Simulation summary

Ca5Mg4(AsO4)6 (I4122) / a hybrid's calculation of manganese's light (HSE06 ΔSCF on r2SCAN+U's structure, scaled to measurement) / emission energy E_em of Mn²⁺: 2.01 eV
olivine-type Ca₂SiSe₄ / a hybrid's calculation of manganese's light (HSE06 ΔSCF on r2SCAN+U's structure, scaled to measurement) (remark: relaxed in a higher quartet, so perhaps too high) / emission energy E_em of Mn²⁺: 1.687 eV